First-principles data

Within r2SCAN, Rb$_{2}$K$_{6}$Au$_{2}$O [P$\bar{3}$1m, #162] is found to have a N(E$_{F}$) including spin-orbit coupling of 0.49 per eV per atom.

Within r2SCAN, Hf$_{2}$O [Pnnm, #58] is found to have a room-temperature resistivity of 26.3 micro-ohm cm.

Within r2SCAN+rVV10, C$_{14}$H$_{16}$CuN$_{8}$O$_{10}$ [P$\bar{1}$, #2] is found to have a minimum copper–nitrogen bond distance d$_{min}$ of 1.95 Å.

Within SevenNet-0 (machine-learned potential), KPtF$_{6}$ [R$\bar{3}$, #148] is found to have a G$_{H}$ of 6.29 GPa, a Hill-averaged Young's modulus of 16.76 GPa, a C11 of 28.37 GPa, a C12 of 12.81 GPa, a C13 of 10.33 GPa and a C33 of 26.09 GPa.

BaNd2CuO5 [P4/mbm] was studied in r2SCAN, where its atomic volume equals 14.6 Å³/atom. Experimentally, it has a volume of 14.52 Å³/atom (diffraction).

CaMg$_{6}$In$_{4}$ [P$\bar{6}$m2, #187] was studied in r2SCAN, where its shear modulus μ equals 15.5 GPa, its E-modulus equals 41.5 GPa, its transverse contraction ratio equals 0.34, its calculated density equals 3.91 g/cm³, its modulus of hydrostatic compression equals 41.9 GPa and its universal elastic anisotropy (A$_{U}$) equals 1.2.

tetrahedrite Cu$_{12}$Sb$_{4}$S$_{13}$ was studied in RPBE, where its ΔE$_{f}$ equals -0.18 eV per atom. In the lab, it shows a formation enthalpy of -929.8 kJ/mol (powder, 298 K, EMF with a Cu+ solid electrolyte).

Na$_{3}$Ba$_{2}$PaSe$_{6}$ [C2/m, #12] was studied in r2SCAN+rVV10, where its centroid of the occupied Se 4p PDOS (E$_{VBM}$ = 0) equals -1.24 eV.

Within r2SCAN, Bi$_{8}$Ni$_{12}$O$_{37}$ [P23, #195] is found to have an atomic volume of 11.0 Å³/atom.

Within PBEsol, CaAgSb [Pnma, #62] (+1% biaxial strain parallel to (001)) is found to have an atomic volume of 24.2 Å³/atom. Measurements on unstrained CaAgSb (Pnma) find a volume of 24.75 Å³/atom (diffraction).

Within r2SCAN+rVV10, SiAs$_{4}$Se$_{8}$ [F$\bar{4}$3m, #216] is found to have a Si 3p electron count per atom (filled states) of 2.3, an As 4s electron count per atom (filled states) of 1.9, a centroid of the occupied As 4s PDOS (E$_{VBM}$ = 0) of -10.24 eV, an As 4p electron count per atom (filled states) of 2.7, a Se 4p electron count per atom (filled states) of 4.3 and a centroid of the occupied Se 4p PDOS (E$_{VBM}$ = 0) of -2.81 eV.

Within r2SCAN, kröhnkite-type Na$_{2}$Cd(SeO$_{4}$)$_{2}$·2H$_{2}$O is found to have a one-dimensional rms displacement of Na atoms at 0 K of 0.078 Å, a one-dimensional rms displacement of Cd atoms at 0 K of 0.043 Å, a one-dimensional rms displacement of H atoms at 0 K of 0.135 Å, a one-dimensional rms displacement of Se atoms at 0 K of 0.041 Å and a one-dimensional rms displacement of O atoms at 0 K of 0.068 Å.

ZrSnSe$_{4}$ [Imm2, #44] (at a temperature of 300 K) was studied in r2SCAN+rVV10, where its lattice thermal conductivity along the a axis equals 5.3 W/(m·K), its κ$_{lat}$ (b axis) equals 3.1 W/(m·K) and its c-axis phonon thermal conductivity k$_{ph}$ equals 0.87 W/(m·K).

The (10-14) surface of CeNi(BO3)2 [R-3] was studied in r2SCAN+U, where its E$_{vac}$ − E$_{VBM}$ equals 6.52 eV.

SrPdGa [P$\bar{6}$m2, #187] was studied in r2SCAN, where its calculated band gap equals 0.00 eV.

Within PBEsol, Ba$_{2}$ScO$_{3}$Cl [P4/nmm, #129] is found to have an atomic volume of 18.2 Å³/atom.

liberite (Li$_{2}$BeSiO$_{4}$) was studied in r2SCAN (remark: signs depend on the cell's orientation), where its Pockels tensor component r$_{11}$ equals 1.29 pm/V, its Pockels tensor component r$_{31}$ equals -0.59 pm/V, its Pockels tensor component r$_{21}$ equals -0.46 pm/V, its Pockels tensor component r$_{53}$ equals -0.39 pm/V, its Pockels tensor component r$_{62}$ equals -0.38 pm/V and its Pockels tensor component r$_{51}$ equals -0.15 pm/V.

Within r2SCAN+rVV10, Ca$_{6}$Sb$_{3}$O$_{2}$ [I4/mmm, #139] is found to have a PDOS(E$_{F}$) of calcium 3d orbitals per eV per atom of Ca of 0.14, a PDOS(E$_{F}$) of antimony 5s orbitals per eV per atom of Sb of 0.003, a PDOS(E$_{F}$) of antimony 5p orbitals per eV per atom of Sb of 1.19 and a PDOS(E$_{F}$) of oxygen 2p orbitals per eV per atom of O of 0.072.

Electrons in Ag2HgSnTeS3 [Cm] was studied in HSE06+SOC, where its Seebeck coefficient α for a doping density of 1e+18/cm³ at 300 K equals -229 μV K⁻¹, its Seebeck coefficient α for a doping density of 1e+19/cm³ at 300 K equals -81 μV K⁻¹ and its Seebeck coefficient α for a doping density of 1e+20/cm³ at 300 K equals -24 μV K⁻¹.

Within r2SCAN, P at infinite dilution in ordered Sn$_{0.25}$Ge$_{0.75}$ [P$\bar{4}$m2, #115] (remark: it replaces Ge) is found to have a ΔH$_{soln}$ (at solute saturation) of 0.48 eV and a solute-induced volume change of 1.9 Å³ per solute atom.

Within r2SCAN+rVV10, AgAlSiTe$_{4}$ [I$\bar{4}$, #82] is found to have a magnetic moment per atom of 0.00 μB per atom.

Within r2SCAN, YBiV$_{2}$O$_{8}$ [I$\bar{4}$m2, #119] is found to have a shear modulus μ of 44.8 GPa, an E-modulus of 121 GPa, a transverse contraction ratio of 0.35, a calculated density of 5.29 g/cm³, a modulus of hydrostatic compression of 128 GPa and a universal elastic anisotropy (A$_{U}$) of 3.1.

Within r2SCAN, WMoRhPt [Pmmm, #47] is found to have a DOS(E$_{F}$) of 0.62 per eV per atom.

Within SOGGA11, FePb [Cmmm, #65] is found to have a magnetic moment per atom of 1.12 μB per atom.

Within r2SCAN+U, Ba$_{2}$PbNpO$_{6}$ [C2/m, #12] is found to have an electric field gradient (EFG) V$_{zz}$ at barium nuclei of -8.85 ×10²¹ V/m², a Ba quadrupolar asymmetry parameter η$_{Q}$ of 0.73, a size of the Ba NMR quadrupolar coupling C$_{Q}$ of 50.5 MHz, a max. NQR freq. (Ba) of 27.4 MHz, an electric field gradient (EFG) V$_{zz}$ at lead nuclei of -4.91 ×10²¹ V/m² and a Pb quadrupolar asymmetry parameter η$_{Q}$ of 0.21.

Within r2SCAN with HSE06 band edges, samarium on the magnesium site in Mg2SiO4 [P-3m1] (site 1a at 0 0 0) (remark: further charges may be stable) is found to have a number of unpaired spins in the +1 charge state (4f electrons not counted) of 0.00 and a number of unpaired spins in the 0 charge state (4f electrons not counted) of 1.

The (11$\bar{2}$0) surface plane of Ba$_{7}$CaIr$_{2}$O$_{12}$ [R32, #155] (terminated by 2 Ba over 2 O, from the bulk band edges) was studied in HSE06 (remark: The ionisation energy lies outside the usual range, so it may be wrong), where its E$_{vac}$ − E$_{VBM}$ equals 2.80 eV.

K$_{2}$VO$_{2}$(PO$_{4}$) [P2$_{1}$/c, #14] was studied in r2SCAN, where its C$_{11}$ equals 42.4 GPa, its C$_{12}$ equals 17.6 GPa, its C$_{13}$ equals 17.2 GPa, its C$_{22}$ equals 42.8 GPa, its C$_{23}$ equals 16.0 GPa and its C$_{33}$ equals 30.7 GPa.

La2Cu3SnGe4 [P-4m2] was studied in r2SCAN, where its spectral width of the indefinite-permittivity range equals 0.00 eV and its mean imaginary dielectric constant ε₂ due to interband transitions at wavelengths of 800 to 2500 nm equals 40.

Within r2SCAN, Cu$_{2}$Ga$_{2}$Se$_{3}$S [C2, #5] is found to have an electron Fröhlich coupling constant of 0.159, a polaron binding energy for electrons of 5.2 meV, an electron polaron effective mass of 0.11 m₀, a hole–LO-phonon Fröhlich coupling α$_{h}$ of 0.340, a polaron binding energy E$_{p}$ (holes) of 11 meV and a mean longitudinal optical phonon energy of 32 meV.

Within r2SCAN, NbCoSi [Pnma, #62] is found to have a PDOS(E$_{F}$) of niobium 4d orbitals per eV per atom of Nb of 0.29, a PDOS(E$_{F}$) of cobalt 3d orbitals per eV per atom of Co of 0.40 and a PDOS(E$_{F}$) of silicon 3p orbitals per eV per atom of Si of 0.038.

Within r2SCAN+rVV10 shifted to the HSE06 gap, Na$_{4}$Tm$_{3}$ScTe$_{8}$ [R$\bar{3}$m, #166] is found to have a refractive index n (λ → ∞) of 2.65, an electronic dielectric constant of 7.03, a n(589 nm) of 3.04, a Δn (long-wavelength limit) of 0.198, a birefringence at a wavelength of 589 nm of 0.398 and a direct absorption onset at α = 1 μm⁻¹ of 2.13 eV.